Formation energy: theory against experiment

C2H2O4 (Pbca): experiment: -829 kJ/mol, or -1.074 eV/atom (formation enthalpy, powder, 298.15 K, solution calorimetry) | calculated: r²SCAN+rVV10 -1.084 eV/atom
WCl5 (C2/m): experiment: -513 kJ/mol, or -0.886 eV per atom (formation enthalpy, at 298 K); -512.96 kJ/mol, or -0.88608 eV/atom (formation enthalpy, 298 K); -514.2 kJ/mol, or -0.8882 eV/atom (formation enthalpy, monoclinic, 298 K) | calculated: r²SCAN+U+rVV10 -0.957 eV/atom
CuSO4·H2O (P-1): experiment: -1085.8 kJ/mol for CuSO4(H2O), or -1.2504 eV/atom (formation enthalpy); -1084 kJ/mol for CuSO4(H2O), or -1.248 eV/atom (formation enthalpy, 298.15 K) | calculated: r²SCAN+U -1.276 eV/atom; DFT (r2SCAN) -1.187 eV/atom; DFT-PBE -1.044 eV/atom
3R-CuCrO2: experiment: -670.8 kJ/mol, or -1.738 eV/atom (formation enthalpy, delafossite 3R, powder, 298 K, third-law analysis of literature emf data with measured heat capacity) | calculated: DFT (LDA) -1.596 eV/atom; PBE0 -1.73 eV/atom; hybrid DFT (HSE06) -1.719 eV/atom
rock-salt LiBr: experiment: -83.7 kcal/mol, or -1.81 eV/atom (formation enthalpy, single crystal, 298 K); -83.9 kcal/mol, or -1.82 eV/atom (formation enthalpy, NaCl type, 298 K); -350.2 kJ/mol, or -1.815 eV/atom (formation enthalpy, 298 K) | calculated: DFT-PBE -1.546 eV/atom; PBE0 -1.686 eV/atom; hybrid DFT (HSE06) -1.673 eV/atom
Yb5Si4 (Pnma): experiment: -478.8 kJ/mol, or -0.5514 eV/atom (formation enthalpy, 298 K, Knudsen effusion mass spectrometry and weight loss) | calculated: DFT (r2SCAN) -0.713 eV/atom
β-Ag2Te: experiment: -37.22 kJ/mol, or -0.1286 eV/atom (formation enthalpy, tabulated standard enthalpy of formation); -37.3 kJ/mol, or -0.129 eV per atom (formation enthalpy) | calculated: DFT (r2SCAN) -0.094 eV/atom; DFT-PBEsol -0.037 eV/atom; PBE0 -0.172 eV/atom
Li3As (P63/mmc): experiment: -340 kJ/mol, or -0.881 eV/atom (formation enthalpy) | calculated: r²SCAN+U+rVV10 -0.815 eV/atom; DFT (r2SCAN) -0.823 eV/atom; hybrid DFT (HSE06) -0.801 eV/atom
enargite Cu3AsS4: experiment: -172.2 kJ/mol, or -0.2231 eV/atom (formation enthalpy, powder, 298 K, EMF) | calculated: hybrid DFT (HSE06) -0.303 eV/atom; DFT (r2SCAN) -0.283 eV/atom; DFT-PBE -0.207 eV/atom
K2CO3 (P21/c): experiment: -273.93 kcal/mol, or -1.9798 eV/atom (formation enthalpy, monoclinic); -1146 kJ/mol, or -1.98 eV/atom (formation enthalpy, 298 K) | calculated: r²SCAN+rVV10 -1.955 eV/atom; DFT (r2SCAN) -1.914 eV/atom; r²SCANh -1.918 eV/atom
rock-salt TbTe: experiment: -340 kJ/mol, or -1.762 eV/atom (formation enthalpy, powder, 298 K, EMF of concentration cells) | calculated: DFT-PBE -1.311 eV/atom; DFT-PBEsol -1.366 eV/atom; DFT (r2SCAN) -1.542 eV/atom
K2PtCl6-type Rb2TeCl6: experiment: -1231 kJ/mol, or -1.418 eV/atom (formation enthalpy, powder, 298 K, solution calorimetry in hydrochloric acid); -1237 kJ/mol, or -1.425 eV/atom (formation enthalpy, single crystal, 298 K) | calculated: DFT (r2SCAN) -1.485 eV/atom; r²SCAN+rVV10 -1.558 eV/atom; DFT-PBE -1.335 eV/atom
orthorhombic MgSiO3 perovskite: experiment: -1445.1 kJ/mol, or -2.9955 eV/atom (formation enthalpy, perovskite, 298.15 K); -1450 kJ/mol, or -3.0056 eV/atom (formation enthalpy, perovskite, 298 K); -1457 kJ/mol, or -3.0206 eV/atom (formation enthalpy, Mg-perovskite, 298 K) | calculated: hybrid DFT (HSE06) -2.729 eV/atom; DFT (r2SCAN) -2.868 eV/atom; DFT-PBE -2.619 eV/atom
M'-type YTaO4: experiment: -2067 kJ/mol, or -3.571 eV/atom (formation enthalpy, M' monoclinic, powder, 298 K, oxide melt solution calorimetry with literature oxide enthalpies) | calculated: DFT (LDA) -3.671 eV/atom; hybrid DFT (HSE06) -3.398 eV/atom; DFT (r2SCAN) -3.566 eV/atom
Na2UO4 (Pbam): experiment: -1897.3 kJ/mol, or -2.8091 eV/atom (formation enthalpy, α, 298.15 K, solution calorimetry) | calculated: DFT-PBEsol -2.62 eV/atom; DFT (r2SCAN) -2.816 eV/atom; hybrid DFT (HSE06) -2.761 eV/atom
TaS2 (P63/mmc): experiment: -354 kJ/mol, or -1.223 eV/atom (formation enthalpy, powder, Kubaschewski's thermochemical tables) | calculated: DFT (r2SCAN) -1.2 eV/atom; DFT (LDA) -1.159 eV/atom; DFT-PBE -1.065 eV/atom